Computed values

Ca-Pd-Sn compound Ca₈Pd₂Sn (space group No. 12)
functional: r2SCAN
calculated band gap: 0.0 eV

orthorhombic perovskite SrPbO₃
functional: r2SCAN
calculated band gap: 1.0 eV
experiment: band gap = 1.76 eV (optical)

Nb-Mo compound Nb₅Mo₃ (space group No. 123), (100) plane strained biaxially by -1%
functional: PBEsol
calculated band gap: 0.0 eV

RbMnO4 (space group Pnma)
functional: r2SCAN
calculated band gap: 2.3 eV

Al₃B₄N₇ (space group No. 160), 5 GPa
functional: HSE06
calculated band gap: 4.4 eV

Ba-Pt-Au-Sn compound Ba₂PtAu₃Sn₄ (space group No. 115)
functional: r2SCAN
calculated band gap: 0.0 eV

LuBi3O6 (space group P31c)
functional: HSE06
calculated band gap: 2.5 eV

V₂MoB₄ (vanadium molybdenum boride) (space group No. 71), (100) slab, 6.0 Å thick
functional: HSE12s
calculated band gap: 0.0 eV